Calculated properties

Calculations on tetragonal BaAg₂Se₂ (I4₁/amd) with HSE06 yield a theoretical band gap of 2.8 eV.

With PBEsol+DMFT, we obtain for tetragonal BaHfRuAs₂ (I-4m2) (with the lattice vectors of BaTaRuAs₂) a theoretical band gap of 0.0 eV.

Calculations on trigonal YScC (P3m1) with r2SCAN+rVV10 yield a theoretical band gap of 0.0 eV.

Calculations on AST zeolite SiO₂ (Fm-3m) with r2SCAN yield a theoretical band gap of 6.3 eV. As measured, SiO2 (phase not stated) has a band gap of 9.0 eV (300 K).

With HSE06, we obtain for monoclinic Na₂MgThTe₄ (P2/m) a theoretical band gap of 1.7 eV.

Calculations on orthorhombic Hf₂CrIn (Cmmm) with HSE06 yield a theoretical band gap of 0.0 eV.

Calculations on rhombohedral Tl₂MnTe₃O₁₂ (R-3m) with HSE06 yield a theoretical band gap of 3.1 eV.

With HSE06, we obtain for triclinic AgPd(IO₃)₃ (P-1) (remark: it relaxed far from the starting structure) a theoretical band gap of 3.5 eV.

With HSE06, we obtain for hexagonal InGaS₃ (P6₁) (-4.5% uniaxial strain parallel to [0001]) a theoretical band gap of 3.3 eV. In experiments on unstrained InGaS3 (P61), the band gap is 2.73 eV (imaging spectroscopic ellipsometry).

With r2SCAN, we obtain for orthorhombic Zr₂Fe₂Al (Cmmm) a theoretical band gap of 0.0 eV.

Calculations on Sc2InAlN4 (Cm) with evGW0@PBEsol yield a theoretical band gap of 2.6 eV.

With HSE06, we obtain for trigonal Ag₄Ti₃S₈ (P3m1) a theoretical band gap of 0.1 eV.